{"formula": "Al2InAs2Sb", "sg": "I-4m2, #119", "xc": "PET-OMAD-S+D3(BJ) (machine-learned potential)", "remark": "without LO-TO splitting", "highest phonon wavenumber at q = 0 (without LO–TO splitting) [cm^-1]": 356}
{"formula": "Al2ScN3", "sg": "P3m1, #156", "xc": "DFT-PBEsol", "remark": "without LO-TO splitting", "highest phonon wavenumber at q = 0 (without LO–TO splitting) [cm^-1]": 765}
{"formula": "ScBa2F7", "sg": "Immm, #71", "xc": "DFT-r2SCAN", "remark": "without LO-TO splitting", "highest phonon wavenumber at q = 0 (without LO–TO splitting) [cm^-1]": 455}
{"formula": "MgRu", "sg": "P-6m2, #187", "xc": "DFT-r2SCAN", "remark": "without LO-TO splitting", "highest phonon wavenumber at q = 0 (without LO–TO splitting) [cm^-1]": 326}
{"formula": "MoZr2C", "sg": "P63/mmc, #194", "xc": "PET-OMat-S (machine-learned potential)", "remark": "without LO-TO splitting", "highest phonon wavenumber at q = 0 (without LO–TO splitting) [cm^-1]": 583}
{"formula": "A15 V3Sb", "xc": "PET-OMAD-S (machine-learned potential)", "remark": "without LO-TO splitting", "highest phonon wavenumber at q = 0 (without LO–TO splitting) [cm^-1]": 276}
{"formula": "CsCl-type AgLi", "xc": "PET-OMAD-S (machine-learned potential)", "remark": "without LO-TO splitting", "highest phonon wavenumber at q = 0 (without LO–TO splitting) [cm^-1]": 338}
{"formula": "Cu3Au-type Pt3Ti", "xc": "PET-OMat-S (machine-learned potential)", "remark": "without LO-TO splitting", "highest phonon wavenumber at q = 0 (without LO–TO splitting) [cm^-1]": 168}
{"formula": "NbTiCN", "sg": "P4/mmm, #123", "xc": "DFT-r2SCAN", "remark": "without LO-TO splitting", "highest phonon wavenumber at q = 0 (without LO–TO splitting) [cm^-1]": 597}
{"formula": "YLiO2", "sg": "R-3m, #166", "xc": "DFT-r2SCAN", "remark": "without LO-TO splitting", "highest phonon wavenumber at q = 0 (without LO–TO splitting) [cm^-1]": 498}
{"formula": "rock-salt PbTe", "sg": "Fm-3m", "xc": "DFT (LDA)", "remark": "without LO-TO splitting", "highest phonon wavenumber at q = 0 (without LO–TO splitting) [cm^-1]": 47, "measured": "highest zone-centre phonon = 18 cm⁻¹ (rock salt, 5 K, optical spectroscopy)"}
{"formula": "Sc2InN3", "sg": "Immm", "xc": "DFT-PBEsol", "remark": "without LO-TO splitting", "highest phonon wavenumber at q = 0 (without LO–TO splitting) [cm^-1]": 548}